Calculated properties

We ran r2SCAN+rVV10 on Si0.78La0.22O1.47N0.28 glass (remark: a learned potential made the glass) and found that its dens. is 3.51 g/cm^3. When Al2SnOBr6 (P21/c) is calculated with r2SCAN+rVV10, the average Bader volume of Al is 4.6 Å3, the average Bader volume of Sn is 26.1 Å3, the average Bader volume of O is 17.7 Å3 and the average Bader volume of Br is 40.7 Å3. We ran r2SCAN on Ag2Cr2SnS6 (C2/m) and found that its VB1–VB2 splitting in the spin channel of the VBM is 0.00 eV. When ordered AgZnGe0.5Si0.5Te3 (P21) is calculated with r2SCAN, the volume is 31.0 Å^3/atom. We ran r2SCAN shifted to the HSE06 gap on CaBiTi(PO4)3 (R3c) and found that its photon energy at which the direct absorption coefficient reaches 1 μm⁻¹ is 2.88 eV, its theoretical onset–gap separation (E_onset − E_gap) is 0.11 eV, its photon energy at which the direct absorption coefficient reaches 10 μm⁻¹ is 3.86 eV, its direct absorption coefficient at 589 nm is 0.00 per μm and its η_max of an ideal 0.5 μm thick solar cell (direct transitions only) is 5.9 %. We ran HSE06 + spin-orbit coupling on Ti2TlC (P63/mmc) and found that its undoped a-axis Seebeck coefficient at 600 K is 19 μV/K, its undoped a-axis Seebeck coefficient at 900 K is 26 μV/K, its intrinsic Seebeck coefficient along the c axis at 300 K is 0 μV/K, its intrinsic Seebeck coefficient along the c axis at 600 K is -1 μV/K and its intrinsic Seebeck coefficient along the c axis at 900 K is -7 μV/K. We ran r2SCAN on the (0001) surface of ilmenite-type zinc tin trioxide (R-3) (Zn-terminated, with 3 O beneath, from the bulk band edges) and found that its surface ionization energy is 7.02 eV. When Y2CuSb (Amm2) is calculated with r2SCAN, the net magnetization is 0.00 Bohr magnetons per atom. We ran r2SCAN on Cu2NiBS4 (I-4) and found that its Ni-site Vzz is -0.48 ×10²¹ V/m², its asymmetry parameter of the electric field gradient at Ni is 0.00, its Ni quadrupolar coupling magnitude is 1.88 MHz, its max. NQR freq. (Ni) is 0.940 MHz, its B-site Vzz is -0.03 ×10²¹ V/m² and its S-site Vzz is 7.15 ×10²¹ V/m². When Sc2Rh3Ir3 (Pmmm) is calculated with r2SCAN, the DOS at the Fermi level is 0.98 per eV per atom. We ran r2SCAN on NbCo4Ti5 (P4/mmm) (at 6 GPa) and found that its (V − V0)/V0 is -3.550 %. We ran r2SCAN on Rh4Pt4In (I4/mmm) and found that its interband ε2 at 3 eV is 13 and its interband ε2 at 5 eV is 4.9. When (ZrO2)0.77(TiO2)0.23 glass is calculated with r2SCAN+rVV10 (remark: a learned potential made the glass), the ⟨Z*⟩ of O is -2.59 e, the ⟨Z*⟩ of Ti is 4.82 e and the ⟨Z*⟩ of Zr is 5.28 e. When Pa-3 PdSb2(100) on Fm-3m Cu(110), fit 4 is calculated with r2SCAN+rVV10, the work of separation (WoS) is 1.92 J m⁻², the shortest film–substrate distance is 2.40 Å and the work function of PdSb2 minus that of Cu is 0.229 eV. When Fr5HCl4 (Immm) is calculated with r2SCAN+rVV10, the energy offset between the first and second valence bands is 2.19 eV. When CdLa2MnO6 (R-3) is calculated with optPBE-vdW, the formation energy from the elements is -2.72 eV atom⁻¹. We ran r2SCAN on lanthanum aluminum oxide (I4/mcm) and found that its pressure coefficient of the band gap dE_g/dP is 5.7 meV/GPa, its theoretical band gap volume deformation potential is -1.16 eV, its theoretical volume deformation potential of the minimum direct band gap is -0.40 eV and its hydrostatic bulk modulus is 203 GPa. As measured, LaAlO3 (rhombohedral perovskite, R-3c) has a bulk modulus of 177 GPa (XRD). We ran OFR2 on the point defect Cl_{F} (site 5 of 6) in AuAs2F12 (P-1) (1/24 substitution) and found that its electronic density of states near the Fermi level (within about 0.4 eV) is 0.168 states/eV per atom. When LaNi2O4 (C2/c) is calculated with r2SCAN+U, the conduction-band density-of-states effective mass is 0.70 m_0, the effective DOS Nc (T = 300 K) is 1.5e+19 per cm³, the CB1–CB2 separation within the CBM spin channel is 0.72 eV, the energy offset to the CBM of the other spin channel is 0.31 eV, the valence-band hole effective mass is 4.6 m_0 and the m*_DOS,h is 3.8 m_0. We ran r2SCAN on Ba6PdPt (P-31c) and found that its volume is 50.1 Å^3/atom. When the (001) surface of calcium gallium sulfide (Fddd) (terminated by a half layer of Ca, with S, Ga2S2, S and Ca beneath, from the bulk band edges) is calculated with r2SCAN, the E_vac − E_CBM is 1.88 eV. When AgYPo2 (Fd-3m) is calculated with TASK, the electron effective mass m* is 0.27 m_0. We ran r2SCAN+D3(BJ) on HfZrTiSe6 (P312) (P = 2 GPa) and found that its wavenumber of the lowest-lying optical phonon at the Brillouin zone centre (negative if imaginary) is 63.87 cm-1. We ran PBEsol+DMFT at 600 K with a fixed double counting on TcMn2C (Pnma) (double counting: fixed, bands: pbesol, kelvin: 600) and found that its magnetic-ion character at the poorer band edge in DMFT, set to 0 if gapless or if a wide band determines the gap is 0.00 %. We ran HSE06 + spin-orbit coupling on n-type conduction in yttrium oxide carbodiimide (P63/mmc) and found that its S at carrier concentration 1e+18 cm⁻³ and T = 300 K is -470 μV/K, its S at carrier concentration 1e+19 cm⁻³ and T = 300 K is -275 μV/K, its S at carrier concentration 1e+20 cm⁻³ and T = 300 K is -108 μV/K and its S at carrier concentration 1e+21 cm⁻³ and T = 300 K is -31 μV/K. We ran r2SCAN+rVV10 with HSE06 band edges on the point defect C_{O} in iodosyl sulfate (C2/c) (Wyckoff site 8f, x = 0.02, y = 0.36, z = 0.15, chemical potentials fixed by the decomposition phases) (remark: further charges may be stable) and found that its formation energy (EF = Eg/2) is 9.07 eV. We ran r2SCAN+rVV10 on C14H11ErN2O11 (P-1) (remark: 4f levels left out) and found that its pressure coefficient of the band gap dE_g/dP is -46.2 meV/GPa, its theoretical band gap volume deformation potential is 1.10 eV, its theoretical volume deformation potential of the minimum direct band gap is 0.60 eV and its hydrostatic bulk modulus is 23.7 GPa. When ordered Mo0.75W0.25 (Pm-3n) is calculated with r2SCAN, the volume is 16.0 Å^3/atom. When K3GdBr6 (C2) is calculated with HSE06, the theoretical band gap is 5.55 eV. We ran r2SCAN on Np2Se5 (P42/nmc) and found that its net magnetization is 1.00 Bohr magnetons per atom. When n-type conduction in lanthanum phosphinate (P-1) is calculated with r2SCAN + spin-orbit coupling (remark: The electrons are so heavy that they may hop rather than move in bands, which the calculation assumes), the maximum power factor per unit relaxation time (PF/τ) at 300 K is 0.84 ×10¹⁰ W/(m K² s), the maximum power factor per unit relaxation time (PF/τ) at 600 K is 0.61 ×10¹⁰ W/(m K² s) and the maximum power factor per unit relaxation time (PF/τ) at 900 K is 0.49 ×10¹⁰ W/(m K² s). When Nb2Fe5SiB2 (P4/mbm) is calculated with r2SCAN, the per-atom electron population of the occupied Nb(4d) states is 4.1, the mean energy of the filled niobium 4d states measured from the Fermi level is -3.20 eV, the per-atom electron population of the occupied Fe(3d) states is 7.0, the mean energy of the filled iron 3d states measured from the Fermi level is -2.10 eV, the per-atom electron population of the occupied Si(3p) states is 2.9 and the mean energy of the filled silicon 3p states measured from the Fermi level is -4.48 eV.